First-principles data

Sr$_{2}$Ca$_{6}$Pt (Fm$\bar{3}$m); r²SCAN; electronic DOS at the Fermi energy 0.57 per eV per atom
Ir$_{2}$SiO$_{7}$ (R$\bar{3}$m); r2SCAN+rVV10; volumetric mass density 7.06 g cm⁻³; E$_{compound}$ − E$_{competing}$ phases 308 meV atom⁻¹; E$_{coh}$ 5.20 eV atom⁻¹
Sr6Se5S (C2/m), at 600 K; r2SCAN+rVV10; single-grain lattice thermal conductivity κ$_{l}$ (a axis, 100 nm grain) 3.3 W/mK; grain-interior phonon thermal conductivity parallel to b at 100 nm grain size 3.0 W/mK; κ$_{L}$ along c in a single 100 nm grain 3.3 W/mK
YPd2Al4 (Pnma); r²SCAN; mean atomic volume 17.3 Å³/atom
Pd$_{7}$Zn$_{3}$ (C2/m); r²SCAN; Pd 4d orbital occupancy per atom 9.5; barycentre of the filled part of the Pd 4d band referenced to the Fermi energy -2.46 eV; Zn 3d orbital occupancy per atom 10; barycentre of the filled part of the Zn 3d band referenced to the Fermi energy -6.89 eV
CaZn2TeO6 (R3); r²SCAN; specific heat at constant volume at 298 K 0.487 J/(g K)
GdZn2SiGe (P4/nmm); GGA-PBEsol; computed E$_{g}$ 0.00 eV
Ca$_{2}$LaS$_{3}$ (P$\bar{3}$m1); r²SCAN; lowest optical phonon frequency at Γ (imaginary shown as negative) 105.2 1/cm
LiZn$_{2}$GaS$_{4}$ (I$\bar{4}$2m), at 15 gigapascals; DFT-LDA; computed E$_{g}$ 2.82 eV
PbTiO$_{3}$ (PTO) (C2/c), oxygen interstitial (O$_{i}$); HSE (remark: further charges may be stable); (0/2−) transition level above the valence band 1.85 eV; (0/2−) transition level below the conduction band 2.01 eV
stranskiite (CuZn$_{2}$(AsO$_{4}$)$_{2}$); r²SCAN; dω/dP of the highest-frequency phonon 3.1 cm-1/GPa; Grueneisen coefficient of the highest-lying vibrational mode 0.27; minimum of −∂ln ω$_{i}$/∂ln V over modes with ω$_{i}$ ≥ 50 cm-1 -0.4; bulk modulus 78 GPa
PbLu$_{2}$Br$_{2}$ (R$\bar{3}$m); r²SCAN; r2SCAN gap without SOC 0.13 eV
Pt$_{5}$Sn (Cmmm), neutral tin monovacancy (V$_{Sn}$), 36 atoms per supercell; HSE03; DOS near E$_{F}$ (about ±0.4 eV) 0.681 states/eV per atom
CuNbS$_{3}$ (Pnma); r2SCAN with spin–orbit coupling (remark: The undoped crystal's own electrons and holes change the coefficient by 10 μV/K or more up to 10¹⁹ per cm³ at 600 K and up to 10²⁰ at 900 K, and the second set's often at heavier doping and lower temperature too. Those values hang on the gap, and on giving electrons and holes the same relaxation time. r2SCAN usually makes a gap too narrow); undoped c-axis Seebeck coefficient at 600 K 81 μV/K; undoped c-axis Seebeck coefficient at 900 K 137 μV/K
Al$_{4}$P$_{2}$AsSb (P3m1); r²SCAN; lowest optical phonon frequency at Γ (imaginary shown as negative) 52.68 1/cm; average lattice thermal conductivity at 300 K 36.42 W/mK; κ$_{L}$ perpendicular to c at 300 K 43.83 W/mK; orientation-averaged phonon thermal conductivity at 300 K for isotopically pure material 36.83 W/mK
cubic calcium metasilicate perovskite, (110) plane strained biaxially by +1.5%; DFT-LDA; mean atomic volume 9.1 Å³/atom; vs experimental value: unstrained CaSiO3 (P-1): volume 12.56 Å³/atom (diffraction)
Ta$_{2}$NbMo (F$\bar{4}$3m); r²SCAN; ε′(633 nm) -0.35; imaginary relative permittivity (2nk) at 633 nm 19
AuAsTe (P-1); r2SCAN+rVV10; Au 5d orbital occupancy per atom 9.5; barycentre of the filled part of the Au 5d band referenced to the Fermi energy -4.90 eV; As 4s orbital occupancy per atom 1.8; barycentre of the filled part of the As 4s band referenced to the Fermi energy -11.22 eV; As 4p orbital occupancy per atom 3.4; barycentre of the filled part of the As 4p band referenced to the Fermi energy -3.92 eV
TiCu$_{2}$Au (F$\bar{4}$3m); r²SCAN; formation energy per atom -0.16 eV atom⁻¹
Bi$_{3}$MnO$_{7}$ (Pm); r2SCAN+U; m$_{h}$* at 10° from [101] 10 m0; b-axis hole mass m$_{h}$,b 13 m0; m$_{h}$* at 11° from [10$\bar{1}$] 14 m0
AuInF6 (P41212); r2SCAN shifted to the HSE06 gap; static index of refraction (electronic only) 1.66; ε$_{∞}$ 2.74; index of refraction n for 589 nm light 1.68; birefringence Δn at long wavelengths 0.079; birefringence Δn at 589 nm 0.087; constringence 41
MgMoO$_{4}$·H$_{2}$O (P$\bar{1}$); HSE; computed E$_{g}$ 5.70 eV
CaMg$_{3}$Si$_{4}$O$_{12}$ (C2), holes; r2SCAN with spin–orbit coupling; thermopower at 900 K for a doping level of 1e+18 cm⁻³ 844 μV/K; thermopower at 900 K for a doping level of 1e+19 cm⁻³ 646 μV/K; thermopower at 900 K for a doping level of 1e+20 cm⁻³ 447 μV/K; thermopower at 900 K for a doping level of 1e+21 cm⁻³ 249 μV/K
ZrAuAl$_{2}$ (P4/mmm); r²SCAN; volumetric mass density 8.17 g cm⁻³; E$_{coh}$ 4.68 eV atom⁻¹; DOS at E$_{F}$ 0.39 per eV per atom